Simulation summary

[DFT (PBEsol)] wolframite-type gallium orthotantalate, (001) plane strained biaxially by +2.4% (remark: without LO-TO splitting): highest zone-center phonon frequency = 791 cm⁻¹
[DFT (PBEsol)] RbOsF6 (space group R-3m) (remark: without LO-TO splitting): highest zone-center phonon frequency = 666 cm⁻¹
[optB86b-vdW] hexagonal titanium diboride, -2.25% [11-20] uniaxial strain (remark: without LO-TO splitting): highest zone-center phonon frequency = 950 cm⁻¹
[r2SCAN meta-GGA] hexagonal NbMnGe (space group P-62m, #189) (remark: without LO-TO splitting): highest zone-center phonon frequency = 300 cm⁻¹
[r2SCAN meta-GGA] monoclinic PbZn3TeSe3 (space group Pm, #6) (remark: without LO-TO splitting): highest zone-center phonon frequency = 221 cm⁻¹
[DFT (PBEsol)] rhombohedral Ba2AgO2F (space group R-3m, #166) (remark: without LO-TO splitting): highest zone-center phonon frequency = 549 cm⁻¹
[MACE-MPA-0 (machine-learned potential)] BaCaZn2Ge2 (space group P-3m1) (remark: without LO-TO splitting): highest zone-center phonon frequency = 181 cm⁻¹
[r²SCAN+rVV10] monoclinic LiMnCl6 (space group C2/m, #12) (remark: without LO-TO splitting): highest zone-center phonon frequency = 394 cm⁻¹
[r²SCAN+U] BiMnO3 (space group Pnma) (remark: without LO-TO splitting): highest zone-center phonon frequency = 540 cm⁻¹ [experiment: BiMnO3 (monoclinic distorted perovskite, C2/c): highest zone-centre phonon 635 cm⁻¹ (single crystal, 300 K, Raman)]
[r2SCAN meta-GGA] cubic AgBaIrH6 (space group F-43m, #216) (remark: without LO-TO splitting): highest zone-center phonon frequency = 2040 cm⁻¹
[DFT (PBEsol)] cubic LiScC (space group F-43m, #216) (remark: without LO-TO splitting): highest zone-center phonon frequency = 516 cm⁻¹
[r2SCAN meta-GGA] Al2SiO5 (space group Pnnm) (remark: without LO-TO splitting): highest zone-center phonon frequency = 1115 cm⁻¹
[r2SCAN meta-GGA] Ca3Ga3SbSi2O14 (space group P321) (remark: without LO-TO splitting): highest zone-center phonon frequency = 996 cm⁻¹
[DFT (PBEsol)] LiGaO2 (space group P63/mmc) (remark: without LO-TO splitting): highest zone-center phonon frequency = 937 cm⁻¹
[DFT (PBEsol)] orthorhombic InAlBAs3 (space group Pmn21, #31) (remark: without LO-TO splitting): highest zone-center phonon frequency = 587 cm⁻¹
[r2SCAN meta-GGA] monoclinic RbTaO3 (space group C2/m) (remark: without LO-TO splitting): highest zone-center phonon frequency = 876 cm⁻¹
[r2SCAN meta-GGA] tetragonal Sm2Ti2O5S2 (space group I4/mmm, #139) (remark: without LO-TO splitting): highest zone-center phonon frequency = 885 cm⁻¹
[r2SCAN meta-GGA] delta′-niobium(III) nitride (space group P63/mmc, #194), P = 10 GPa (remark: without LO-TO splitting): highest zone-center phonon frequency = 694 cm⁻¹
[DFT (PBEsol)] hexagonal Sr2Au3Al6 (space group P-62m, #189) (remark: without LO-TO splitting): highest zone-center phonon frequency = 362 cm⁻¹
[r²SCAN+U] rhombohedral KCrF6 (space group R-3, #148) (remark: has imaginary modes; without LO-TO splitting): highest zone-center phonon frequency = 662 cm⁻¹
[r2SCAN meta-GGA] weberite-type Nd3NbO7 (space group Pnma, #62) (remark: without LO-TO splitting): highest zone-center phonon frequency = 845 cm⁻¹
[MACE-MPA-0 (machine-learned potential)] Ca2Cu2PAs (space group P-6m2), +0.8% uniaxial strain along [1-100] (remark: without LO-TO splitting): highest zone-center phonon frequency = 246 cm⁻¹
[DFT (PBEsol)] monoclinic K2H2S (space group C2/c, #15) (remark: without LO-TO splitting): highest zone-center phonon frequency = 3969 cm⁻¹
[DFT (PBEsol)] cubic Be3ZnSe4 (space group P-43m, #215), P = 12 GPa (remark: without LO-TO splitting): highest zone-center phonon frequency = 637 cm⁻¹
[HISS] tetragonal NbPt2Ni (space group I4/mmm, #139) (remark: without LO-TO splitting): highest zone-center phonon frequency = 214 cm⁻¹
[CHGNet 0.3.0 (machine-learned potential)] Ti6O (space group P-31m), -2% uniaxial strain along [11-20] (remark: without LO-TO splitting): highest zone-center phonon frequency = 201 cm⁻¹
[r²SCAN+rVV10] orthorhombic Cu2HgSnSe4 (space group Pmn21, #31) (remark: without LO-TO splitting): highest zone-center phonon frequency = 236 cm⁻¹
[r²SCAN+U] monoclinic Mn5O8 (space group C2/m, #12) (remark: without LO-TO splitting): highest zone-center phonon frequency = 694 cm⁻¹
[r2SCAN meta-GGA] monoclinic aluminum(III) oxide (space group C2/m, #12) (remark: without LO-TO splitting): highest zone-center phonon frequency = 927 cm⁻¹ [experiment: Al2O3 (corundum, R-3c): highest zone-centre phonon 751 cm⁻¹ (ceramic, Raman backscattering)]
[PET-MAD-S 1.6 (machine-learned potential)] rhombohedral V2GaC (space group R-3m, #166) (remark: without LO-TO splitting): highest zone-center phonon frequency = 699 cm⁻¹
[revPBE0] SnGeSiO6 (space group P312) (remark: without LO-TO splitting): highest zone-center phonon frequency = 790 cm⁻¹
[r2SCAN meta-GGA] orthorhombic Sc3GeS2 (space group Immm, #71) (remark: without LO-TO splitting): highest zone-center phonon frequency = 293 cm⁻¹